Compound, Space group, System, expt., Method, Remark, Highest Γ-point phonon frequency [1/cm]
BaCu2As2, No. 123, lattice parameters set to BaPd2As2 values, -, DFT-PBEsol, without LO-TO splitting, 186
Al2Hf2O7, No. 12, -, -, hybrid DFT (HSE06), without LO-TO splitting, 926
Ba2ScO3, No. 71, +0.75% strain applied along the [001] axis, -, MACE-MPA-0 (machine-learned potential), without LO-TO splitting, 377
BaCaTiSe4, No. 125, -, -, SevenNet-0 (machine-learned potential), without LO-TO splitting, 324
Heusler MnCo2Si, Fm-3m, +0.5% biaxial strain in the (001) plane, -, DFT (r2SCAN), without LO-TO splitting, 325
HfZrO4, Cmmm, -, -, DFT-PBEsol, without LO-TO splitting, 780
LiSr2AgO4, No. 123, +3% strain applied along the [001] axis, -, DFT-PBEsol, without LO-TO splitting, 588
NiCoO2, R-3m, "+3.6% biaxial strain in the (0001) plane, other dimensions held", -, hybrid DFT (HSE06), without LO-TO splitting, 736
ordered MnS0.75Se0.25, No. 8, -, -, DFT-PBEsol, not the ground state; without LO-TO splitting, 303
ordered Sr0.5Ca0.5Sc2O4, No. 216, +1.5% isotropic strain within the (110) plane, -, DFT-PBEsol, without LO-TO splitting, 623
stibioclaudetite (SbAsO3), -, -, -, r2SCAN+rVV10, without LO-TO splitting, 807
ordered GaAs0.5Sb0.5, No. 156, -, -, DFT-PBEsol, without LO-TO splitting, 250
YLi4Ag, No. 216, -, -, PET-OMat-S (machine-learned potential), without LO-TO splitting, 515
AlGe2Sb, No. 122, +0.8% isotropic strain within the (001) plane, -, hybrid DFT (HSE06), without LO-TO splitting, 366
LaZrCo2Si2, No. 164, "-3% biaxial strain in (0001), no Poisson relaxation", -, SevenNet-l3i5 (machine-learned potential), without LO-TO splitting, 327
V8Ni, I4/mmm, -, -, MEAM (force field), without LO-TO splitting, 285
Ba2Pt3RuO12, No. 166, -, -, DFT (r2SCAN), has imaginary modes; without LO-TO splitting, 832
NiTa2O6, C2/m, -, -, DFT-PBEsol, without LO-TO splitting, 826
ScSbO4, P21/c, -, -, DFT-PBEsol, without LO-TO splitting, 755
BiSbSeTe2, No. 10, +0.75% strain applied along the [010] axis, -, PET-OMAD-S+D3(BJ) (machine-learned potential), without LO-TO splitting, 163
gallium oxide, No. 194, -, "Ga2O3 (β, C2/m): highest zone-centre phonon 763 cm⁻¹ (298 K, Ag(10), highest Raman-active mode)", DFT (r2SCAN), without LO-TO splitting, 717
Ag2NiGeS4, No. 1, -, -, DFT (r2SCAN), without LO-TO splitting, 371
MoCr2AlC2, No. 194, -, -, DFT-PBEsol, without LO-TO splitting, 657
InGaTe3, Cc, -, -, r2SCAN+rVV10, without LO-TO splitting, 223
Zn2Ge, No. 225, -, -, DFT (r2SCAN), without LO-TO splitting, 163
Ir3Cd7, No. 229, -, -, SevenNet-l3i5 (machine-learned potential), without LO-TO splitting, 226
tin disulfide, No. 166, -, "SnS2 (P-3m1): highest zone-centre phonon 339 cm⁻¹ (single crystal, room-temperature far-infrared reflectivity)", rVV10, without LO-TO splitting, 330
Zn2V3O8, No. 186, -, -, r2SCAN+U, has imaginary modes; without LO-TO splitting, 743
iron disilicide, No. 225, +0.5% isotropic strain within the (111) plane, -, DFT-PBEsol, without LO-TO splitting, 325
FrBa2Nb3O10, No. 123, -, -, DFT (r2SCAN), has imaginary modes; without LO-TO splitting, 949
Cs2Pt3US6, No. 69, -, -, r2SCAN+rVV10, without LO-TO splitting, 374
Si5C3, No. 160, -, -, PET-OMAD-S (machine-learned potential), without LO-TO splitting, 864